We ran r2SCAN meta-GGA on monoclinic YCu$_{2}$As$_{2}$O$_{4}$Te$_{2}$ (C2/m) and found that its unscreened Drude plasma frequency ħω_p is 2.10 eV, its lowest bare plasma energy over all polarisations is 0.12 eV, its lowest-energy plasmon is 1.18 eV, its spectral width of the transmission window above the plasmon is 0.00 eV and its total solar absorptance of an opaque surface is 68 %.
We ran HSE06 hybrid DFT on monoclinic Y$_{2}$CuAl$_{3}$ (Cm) and found that its lowest zone-center optical phonon frequency (negative if imaginary) is 81.71 1/cm.
When tetragonal Ag$_{2}$Pt$_{5}$ (I4/mmm) (at the lattice parameters of Ag$_{2}$Ru$_{5}$) is calculated with r2SCAN meta-GGA, the computed band gap E$_{g}$ is 0.00 eV.
When La2Ga7Al (P-4m2) is calculated with r2SCAN meta-GGA, the small-sphere absorption in water over the 400–700 nm range is 11 μm²/μm³ and the small-sphere absorption in water over the 700–1350 nm range is 3.5 μm²/μm³.
We ran r2SCAN+rVV10 on tetragonal ZnIn$_{2}$Te$_{4}$ (I$\bar{4}$) and found that its ΔH$_{f}$ is -0.47 eV per atom.
We ran r2SCAN meta-GGA on a Cd-for-In substitution (site 4 of 5) in monoclinic ordered In$_{0.875}$Ga$_{0.125}$As (Cm) (14.3% Cd doping) and found that its lattice parameter along the a axis is 14.81 Å, its lattice parameter b is 8.510 Å, its unit-cell parameter c is 7.426 Å, its avg. dopant–NN distance (4 neighbors) is 2.619 Å and its atomic volume change ΔΩ/Ω$_{0}$ is -0.346 %.
We ran r2SCAN meta-GGA on monoclinic Y$_{2}$ZnTiO$_{6}$ (P2$_{1}$/c) and found that its Y 4d PDOS per atom integrated over occupied states is 1.2, its barycentre of the filled part of the Y 4d band referenced to the valence band edge E$_{v}$ is -2.80 eV, its Zn 3d PDOS per atom integrated over occupied states is 9.9, its barycentre of the filled part of the Zn 3d band referenced to the valence band edge E$_{v}$ is -4.21 eV, its Ti 3d PDOS per atom integrated over occupied states is 2.0 and its barycentre of the filled part of the Ti 3d band referenced to the valence band edge E$_{v}$ is -3.09 eV.
When amorphous Fe51P23Co18B8 is calculated with r2SCAN meta-GGA (remark: a learned potential made the glass), the mass density is 7.08 g cm⁻³.
When tetragonal MoCuZn (P4mm) is calculated with HSE06 hybrid DFT, the lowest zone-center optical phonon frequency (negative if imaginary) is 70.37 1/cm.
When tetragonal CuInSiS$_{4}$ (I$\bar{4}$) is calculated with r2SCAN meta-GGA, the average on-site force constant of Cu is 61 N/m, the average on-site force constant of In is 154 N/m, the average on-site force constant of Si is 299 N/m and the average on-site force constant of S is 162 N/m.
We ran DFT (PBEsol) on orthorhombic Fe$_{5}$Ga (Cmmm) ((001) plane strained biaxially by -0.8%) and found that its mean atomic volume is 11.3 A^3/atom.
When a Zr-for-Ho substitution in orthorhombic HoCuS$_{2}$ (Pnma) is calculated with r2SCAN with HSE06 band edges (remark: further charges may be stable), the ZPL position for hole capture by a center of charge 0 is 1.79 eV, the relaxation energy for hole capture in charge state 0 is 0.25 eV, the mean phonon energy ħω for hole capture at q = 0 is 31 meV, the lower limit on the Huang–Rhys factor for hole capture by a center of charge 0 is 8.0, the classical activation energy for non-radiative capture of a hole by the defect with charge 0 is 2.38 eV and the E$_{em}$ (radiative h⁺ capture, initial charge 0) is 1.54 eV.
We ran r2SCAN+rVV10 on tetragonal Ba$_{2}$NiSbN (P4/mmm) and found that its electric field gradient V$_{zz}$ at Ba is 20.0 ×10²¹ V/m², its (V$_{xx}$ − V$_{yy}$)/V$_{zz}$ at the Ba site is 0.04, its Ba quadrupolar coupling constant C$_{Q}$ (absolute value) is 114 MHz, its highest Ba NQR frequency is 57.2 MHz, its electric field gradient V$_{zz}$ at Ni is -1.55 ×10²¹ V/m² and its (V$_{xx}$ − V$_{yy}$)/V$_{zz}$ at the Ni site is 0.00.
We ran r2SCAN meta-GGA on orthorhombic TlCuNpS$_{3}$ (Cmcm) and found that its mean Bader atomic volume of thallium is 30.1 Å³, its mean Bader atomic volume of copper is 13.0 Å³, its mean Bader atomic volume of neptunium is 18.8 Å³ and its mean Bader atomic volume of sulfur is 27.2 Å³.
When YTe (Fm-3m) is measured, the volume is 28.57 Å³/atom (diffraction). We ran r2SCAN+rVV10 on rock-salt YTe (Fm$\bar{3}$m) and found that its mean atomic volume is 28.9 A^3/atom.
We ran DFT (PBEsol) on Li2CdSiS2Se2 (Fmm2) (remark: doubtful) and found that its unit-cell parameter c is 11.20 Å.
When triclinic C$_{15}$H$_{12}$F$_{2}$O$_{2}$ (P$\bar{1}$) is calculated with r2SCAN+rVV10 shifted to the HSE06 gap, the refractive index at 589 nm in a direction 23° from the a axis is 1.64, the index of refraction at 589 nm along a principal axis tilted 21° from b is 1.82 and the principal refractive index at 589 nm (axis inclined 25° to c) is 1.91.
When crystalline W$_{3}$Hf in contact with a-ZrO$_{2}$, with 4.5 interfacial O atoms per nm² is calculated with r2SCAN with HSE06 band edges (remark: a learned potential made the glass; doubtful), the Schottky barrier Φ$_{p}$ is 4.059 eV.
We ran r2SCAN meta-GGA on tetragonal PdCuIn$_{4}$ (P4/mmm) and found that its (ρλ)_max (worst transport axis) is 12.4 ×10⁻¹⁶ Ω m².
When monoclinic Y$_{4}$CoBi (C2/c) is calculated with r2SCAN meta-GGA, the ⟨μ$_{spin}$(Co)⟩ within atomic spheres is 1.20 Bohr magnetons.
When monoclinic Sn$_{2}$GeTe$_{3}$ (Pm) is calculated with HSE06 hybrid DFT, the computed direct gap E$_{g}$^dir is 0.28 eV, the computed E$_{gap}$ with SO coupling is 0.15 eV and the computed direct gap E$_{g}$,dir with spin-orbit coupling included is 0.15 eV.
When hexagonal TaRuP (P$\bar{6}$2m) is calculated with r2SCAN meta-GGA, the mean atomic volume is 14.1 A^3/atom.
We ran r2SCAN meta-GGA on TaBaF7 (P21/m) and found that its energy separation ΔE to the next valence band is 0.00 eV.
We ran DFT (PBEsol) on Pd4InGaAl4 (C2/m) and found that its K$_{0}$ is 134 GPa.